First-principles data

r²SCAN with HSE06 band edges predicts that Pd2B/zinc oxide (0001) (remark: this method failed its lab check) has a Schottky barrier to the valence band of 2.28 eV. r2SCAN gives DyS6Sc2Tl3 (C2/m, monoclinic) an energy offset between the first and second valence bands of 0.92 eV. r²SCAN+rVV10 gives CuAl(001) (C2/m)/PrMg(100) (Pm-3m) a work of separation of 2.70 J m⁻², a minimum interfacial distance of 2.74 angstrom and a contact potential across the interface of 1.93 eV. AMSET (on r²SCAN's bands) gives AlInS2Te (Cmc21, orthorhombic) an electron mobility in the cell of 57.5 cm2/V·s and a hole mobility μp in the solar cell of 26.3 cm2/V·s. PBEsol predicts that a (100)-oriented surface of PRuSr (P4/nmm, tetragonal) (6.0 Å film) has a surface energy per unit area of 1.28 J m⁻². LDA gives Cd substituting for In in InGa5S6 (P3m1) (1 in 4) (remark: doubtful: the moment doesn't fit the electron count, so bands are partly filled on this k-mesh) a computed widest DOS gap near the Fermi level EF of 0.953 eV and a computed HOMO-LUMO energy gap ΔEHL of 0.000 eV. HSE06 predicts that iron at the gallium position in a-Ga2O3 (mean over sites) (remark: this method missed its lab check; a learned potential made the glass) has a vertical charge transition level above the VBM, charge +1 to 0 of 2.49 eV, an E_CBM − ε_vert(+1→0) of 1.27 eV, a vertical charge transition level above the VBM, charge -1 to 0 of 2.17 eV and an E_CBM − ε_vert(-1→0) of 1.58 eV. r2SCAN predicts that InIrSr3 (Pmmn, orthorhombic) has a color coordinate L* of 73, an a* coordinate in CIELAB color space of 2, a yellowness (b*) of -4 and a metric chroma C*ab of 4. r²SCAN+rVV10 with HSE06 band edges predicts that a tellurium-on-lead antisite in rock-salt lead telluride (Fm-3m, cubic) (remark: further charges may be stable) has a transition level ε(+1/+2) measured from the VBM of 0.49 eV, a transition level ε(+1/+2) measured down from the CBM of 0.66 eV, a transition level ε(−2/+1) measured from the VBM of 0.57 eV and a transition level ε(−2/+1) measured down from the CBM of 0.57 eV. the study of a defect in HSE06 (with r²SCAN's lattice and size correction) predicts that an interstitial hydrogen atom in Ga2Li4MgO8Sn (C2/m, monoclinic) has a HSE06 donor ionization energy of 0.30 eV, an acceptor transition level of the defect above the valence band maximum (HSE06) of 5.00 eV, a HSE06 trap depth of the deepest defect level, relative to the nearest band edge of 0.30 eV and an E_f(H_i⁺, EF = E_VBM) from HSE06 referenced to H2(g) of -2.50 eV. Experimentally, BaSO4 (Pnma) has a quadrupole coupling of 1.76 MHz (for S, for ³³S, by solid-state NMR). r2SCAN predicts that BaSO4 (P21/c) has a magnitude of CQ(S) of 1.18 MHz and a highest nuclear quadrupole resonance frequency of sulfur of 0.605 MHz. r2SCAN predicts that Ga2RhV (P4/mmm, tetragonal) has a ratio of absorption cross-section to particle volume for a small sphere suspended in water at wavelengths of 400 to 700 nm of 14 μm²/μm³ and a ratio of absorption cross-section to particle volume for a small sphere suspended in water at wavelengths of 700 to 1350 nm of 3.8 μm²/μm³. r²SCAN with HSE06 band edges gives ruthenium aluminide/gallium arsenide (001) (remark: this method failed a lab check: a barrier's change between two contacts on one III–V crystal; this method failed a lab check: a barrier's change between two nitrides or other such compounds on Si or Ge) a Schottky barrier to the conduction band of 0.83 eV and a Schottky barrier to the valence band of 0.40 eV. r²SCAN+rVV10 predicts that a (011)-oriented surface of AsCl5Rb2 (P21/c, monoclinic) has a surface energy per unit area of 0.24 J m⁻². r2SCAN predicts that Ba2AcSbO6 (R-3) has a density-of-states mass of conduction electrons of 0.41 m₀, a conduction band effective density of states Nc at 300 K of 6.7e+18 cm^-3, a gap to the next-higher conduction band of 0.96 eV, a hole effective mass of 5.3 m₀, a hole density-of-states effective mass of 16 m₀ and a Nv at 300 K of 1.6e+21 cm^-3. r²SCAN+rVV10 gives amorphous Ga29In29Si29Zn13 oxide (remark: a learned potential made the glass; this method failed its lab check; its conductivities tend to be low) a thermal conductivity at 600 K from Allen-Feldman theory of 0.780 W/m-K. r²SCAN+rVV10 predicts that C2H8AgClN2O4 (P21/c, monoclinic) has a stiffness matrix element C44 of 8.1 GPa, a stiffness matrix element C55 of 9.2 GPa, a stiffness matrix element C66 of 8.5 GPa, a stiffness matrix element C15 of -3.7 GPa, a stiffness matrix element C25 of 0.1 GPa and a stiffness matrix element C35 of -3.4 GPa. r2SCAN gives UFe2Si2 (I4/mmm) a n(U 6d) per atom summed over filled states of 3.0, a band center ε_6d − EF of occupied U states of -3.05 eV, a n(U 5f) per atom summed over filled states of 2.9, a band center ε_5f − EF of occupied U states of -0.57 eV, a n(Fe 3d) per atom summed over filled states of 6.7 and a band center ε_3d − EF of occupied Fe states of -2.64 eV. r2SCAN predicts that FeTa8 (I4/mmm, tetragonal) has a stiffness matrix element C11 of 269 GPa, a stiffness matrix element C12 of 144 GPa, a stiffness matrix element C13 of 165 GPa, a stiffness matrix element C33 of 253 GPa, a stiffness matrix element C44 of 57.0 GPa and a stiffness matrix element C66 of 41.4 GPa. HSE06 predicts that Ru3W (P4/mmm, tetragonal) has an electronic DOS in a window of about ±0.2 eV centered on the Fermi energy of 0.633 states/eV per atom, a VRH shear modulus G of 180.3 GPa, a VRH-averaged elastic modulus E of 461.3 GPa, a ν_VRH of 0.279, a longitudinal wave speed cL in a polycrystal of 6.364 km s⁻¹ and a transverse wave speed cT in a polycrystalline solid of 3.523 km s⁻¹. r²SCAN+rVV10 predicts that a-Ta15.8Ti6.4Nb2.1Te6.1O69.7 (remark: a learned potential made the glass; this method failed its lab check; its conductivities tend to be low) has a κAF at 300 K of 0.687 W/m-K and an α(300 K) of 0.305 mm²/s. r²SCAN+rVV10 gives tin(110) (I41/amd)/dimolybdenum boride (101) (I4/mcm), fit 4 a work of separation of 2.97 J m⁻², a minimum interfacial distance of 2.32 angstrom and a contact potential across the interface of 0.453 eV. r²SCAN+U gives a neutral missing oxygen atom in CrLaO6Te (P-31c, trigonal) (O-rich) a defect formation enthalpy ΔHf of 3.72 eV. r2SCAN gives a (10-10)-oriented surface of aluminum iodate (Al(IO3)3) (P63, hexagonal) (O-terminated, with O, I and O beneath) a perpendicular relaxation of the outermost oxygen atoms away from the slab's central plane of 0.34 angstrom. TASK predicts that Ag3Al2InSe6 (I-4, tetragonal) has a computed VBM–CBM gap of 2.01 eV. r²SCAN+U+rVV10 gives K2LiCrCl6 (P-3m1) a magnetization M of 0.00 Bohr magnetons per atom. r²SCAN+rVV10 gives molybdenum disulfide (0001) (R3m)/aluminum nitride (0001)A (P63mc) a work of separation of 0.81 J m⁻², a minimum interfacial distance of 2.56 angstrom and a dipole-induced potential shift at the interface of 0.54 eV. r²SCAN+U gives CaCr2F10 (C2) a formation energy per atom of -3.00 eV/atom. r²SCAN+rVV10 gives chromium silicon telluride (CrSiTe3) (R-3, rhombohedral) a root mean square atomic displacement (Cr, ∥ c, 298 K) of 0.122 angstrom, a u_rms of Cr perpendicular to c at 298 K of 0.088 angstrom, a root mean square atomic displacement (Si, ∥ c, 298 K) of 0.129 angstrom, a u_rms of Si perpendicular to c at 298 K of 0.092 angstrom, a root mean square atomic displacement (Te, ∥ c, 298 K) of 0.122 angstrom and a u_rms of Te perpendicular to c at 298 K of 0.095 angstrom. r2SCAN predicts that BiO4Sc (P2/c, monoclinic) (at 600 K) has a 50% thermal conductivity accumulation frequency of 60 cm⁻¹ and a 90% thermal conductivity accumulation frequency of 229 cm⁻¹. r2SCAN gives GaRuTa (P-62m, hexagonal) a plasma energy ħω_p of 1.97 eV, a Fermi velocity vF (rms) of 3.03 ×10⁵ m/s, a product of resistivity and mean free path of 43.9 ×10⁻¹⁶ Ω m², a ħω_p,min of 1.71 eV, a maximum Drude plasma frequency of 2.09 eV and a ρλ along the most favorable axis of 40.5 ×10⁻¹⁶ Ω m². r2SCAN gives Rh6SbSn (Fm-3m, cubic) (remark: metallic, and in good metals electrons carry most of the heat) a κe (Wiedemann–Franz, 300 K) of 24 W/m-K, a bulk/shear modulus ratio of 2.28, a speed of sound (longitudinal) of 5.49 km s⁻¹, a transverse acoustic velocity of 2.89 km s⁻¹, a mean sound velocity vm of 3.23 km s⁻¹, a Debye characteristic temperature of 389 K and a minimum lattice thermal conductivity κ_min of 1.0 W/m-K.